First-principles data

With r²SCAN, we obtain for orthorhombic LaHgSi in Cmcm, #63 a volume of 25 Å^3/atom.
Calculations on hexagonal Sc₄Co₃B₄ in P6/mmm, #191 with r²SCAN yield a volume of 13 Å^3/atom.
With LDA, we obtain for tetragonal LaPtGe₃ in I4mm, #107 a volume of 19 Å^3/atom.
Calculations on Bi2UO6 in P-3m1 with r²SCANh yield a volume of 14 Å^3/atom.
With GGA-PBEsol, we obtain for monoclinic La₄BiSbSe₂ in P2/m, #10 a volume of 31 Å^3/atom.
In the lab, CoPt (P4/mmm) shows a volume of 13.34 Å³/atom (diffraction). With r²SCAN, we obtain for L10 CoPt a volume of 13 Å^3/atom.
Calculations on hexagonal Zr₆CuGaGe in P6̄, #174 with vdW-DF2 yield a volume of 21 Å^3/atom.
With LDA, we obtain for tetragonal Nb₃Cu₄ in I4/mmm, #139 a volume of 14 Å^3/atom.
Calculations on monoclinic Mg₂V₃O₈ in C2/m, #12 with HSE06 yield a volume of 10 Å^3/atom.
Calculations on monoclinic TlAsO₂ in Cc, #9 with r²SCAN yield a volume of 20 Å^3/atom.
With r²SCAN+U+rVV10, we obtain for monoclinic HgVBr₂ in P2/c, #13 a volume of 28 Å^3/atom.
Calculations on monoclinic C₉H₁₆O₅Si₂ in C2/c, #15 with r²SCAN+rVV10 yield a volume of 9 Å^3/atom.
Calculations on La2VNiO6 in R-3 with MACE-MPA-0 (machine-learned potential) (remark: not the ground state) yield a volume of 12 Å^3/atom.
With r²SCAN, we obtain for trigonal CsLiIrF₆ in P312, #149 a volume of 18 Å^3/atom.
Calculations on rhombohedral Hf₂Mo₃ in R3̄m, #166 with HSE06 yield a volume of 18 Å^3/atom.
Calculations on trigonal Sc₂HfN₃ in P3̄m1, #164 with r²SCAN yield a volume of 11 Å^3/atom.